Calculated properties

cubic LiCaAuGe (space group F-43m); r2SCAN; density: 6.60 g/cm³; cohesive energy: 3.19 eV/atom; states at Fermi level: 0.46 per eV per atom
rhombohedral PdPtTe2(11-20) slab (space group R3m), 4.0 Å thick layer; PBEsol; surface ionization energy: 5.25 eV
tetragonal Co3Cu2Be2Al2 (space group I4/mmm); PBEsol; spin polarisation of the current, negative for the minority spin: 0.0 %
B1 titanium carbide; PET-MAD-S 1.6 (machine-learned potential); volume: 10.3 Å³/atom; vs lab value: volume = 10.13 Å³/atom (diffraction)
cubic Cr3Sn (space group Pm-3n); PET-OMAD-S (machine-learned potential); volume: 13.2 Å³/atom
W2MoSe4S2 (space group P3m1); r2SCAN+D4; density-of-states mass of the electrons: 1.08 mₑ; electrons' least distance to the next band, among the states near their edge: 0.63 eV; electron mass in the lightest direction: 0.29 mₑ; electrons' distance to the next band at their edge: 0.69 eV; density-of-states mass of the holes: 1.55 mₑ; holes' least distance to the next band, among the states near their edge: 0.17 eV
HfPtS2Se2 (space group Pm), sheet, 1 layer; PET-MAD-S 1.6+D3(BJ) (machine-learned potential); cleavage energy: 0.39 J/m2
double perovskite Ba2ScSbO6; r2SCAN; density: 6.42 g/cm³; energy above competing phases: -126 meV/atom; cohesive energy: 5.72 eV/atom; vs lab value: Ba2ScSbO6 (tetragonal): density = 6.54 g/cm³
trigonal GaInP2 (space group P3m1); PBEsol; shear modulus (Hill average): 39.37 GPa; Young's modulus (Hill average): 100.1 GPa; elastic constant C11: 127.0 GPa; elastic constant C12: 48.50 GPa; elastic constant C13: 36.95 GPa
rhombohedral CaThAs2 (space group R-3m); r2SCAN+rVV10, averaged at 300 K; mean hole mass: 0.62 mₑ
orthorhombic AuO2 (gold dioxide) (space group Fmmm), -1.5% (001) biaxial strain; rev-vdW-DF2; density of states within about 0.2 eV of the Fermi level: 0.798 states/eV per atom; mean Fermi velocity: 2.369 10⁵ m/s; energy relative to the unstrained cell: 4.259 meV/atom; mean in-plane stress, positive in tension: -2.572 GPa
δ-gallium oxide; r2SCAN; density: 6.26 g/cm³; cohesive energy: 4.89 eV/atom; vs lab value: Ga2O3 (C2/m): cohesive energy = 4.94 eV per atom (heats of formation); Ga2O3 (hexagonal): density = 6440 kg/m³
tetragonal BaCu2PBr (space group I4mm), +1% (001) biaxial strain; PBE; energy relative to the unstrained cell: 1.145 meV/atom; mean in-plane stress, positive in tension: 0.840 GPa
gamma titanium aluminide, +1.5% (001) biaxial strain; EAM (force field); lowest optical phonon at the zone centre (negative if imaginary): 272.4 cm⁻¹
cubic CsAlVF6 (space group F-43m); r2SCAN; largest atomic moment: 2.37 μB; magnetisation: 0.27 T; lead of parallel spins over the best other order: 0.0 meV per magnetic atom
rock-salt tin telluride; PBEsol; bulk modulus: 49 GPa; vs lab value: bulk modulus = 42 GPa (rock-salt)
cubic VFe2Ga (space group Fm-3m); PBEsol; Poisson's ratio (Hill average): 0.272; longitudinal speed of sound in a polycrystal: 7.045 km/s; transverse speed of sound in a polycrystal: 3.941 km/s; elastic Debye temperature: 583.0 K
rock-salt zinc oxide; PBEsol; volume: 9.8 Å³/atom; vs lab value: ZnO (P63mc): volume = 11.90 Å³/atom (293 K, diffraction)
NaLi2 (space group P63/mmc); r2SCAN; volume: 27.1 Å³/atom
orthorhombic LuTeBr (space group Pmmn); r2SCAN+D4; density: 6.33 g/cm³; energy above competing phases: 22 meV/atom
cubic boron arsenide; r2SCAN; calculated smallest direct gap: 3.439 eV; vs lab value: smallest direct gap = 4.12 eV (298 K, ellipsometry)
LiF (lithium fluoride), under uniaxial strain of -1% in the [001] direction; PBE (remark: without LO-TO splitting); top optical phonon: 309 cm-1; vs lab value: unstrained LiF (Fm-3m): highest zone-centre phonon = 305.2 cm⁻¹
Rb3AgO2 (space group C2/c); r2SCAN; density: 4.22 g/cm³; energy above competing phases: 28 meV/atom; cohesive energy: 2.79 eV/atom
monoclinic CsNaCuS3 (space group C2/m); r2SCAN; net moment: 0.00 μB/atom